lithium nickel oxide (LiNiO2) [C2/m, No. 12] by r2SCAN+U => highest mode slope 2.6 cm-1/GPa, highest mode Gruneisen parameter 0.56, least Gruneisen parameter of modes from 50 cm-1 0.56, bulk modulus 132 GPa
cinnabar (mercury sulfide) by r2SCAN+rVV10 => highest mode slope -3.6 cm-1/GPa, highest mode Gruneisen parameter -0.26, least Gruneisen parameter of modes from 50 cm-1 -0.81, bulk modulus 24 GPa [measured: bulk modulus 19.4 GPa (powder, high-pressure X-ray diffraction to 20 GPa)]